When D03 Fe₃Si is calculated with vdW-DF3-opt2, the effective isotropic shear modulus μ is 103 GPa, the isotropic Young's modulus is 268 GPa, the aggregate Poisson's ratio is 0.302, the elastic constant C11 is 304 GPa, the elastic constant C12 is 187 GPa and the elastic constant C13 is 187 GPa. In experiments on Fe3Si (Fm-3m), the shear modulus is 88 GPa (experimental value quoted from Rausch and Kayser), the Young's modulus is 203.07 GPa, the C11 is 232 GPa (single crystal, 293 K, ultrasonic) and the C12 is 156 GPa (single crystal, 293 K, ultrasonic).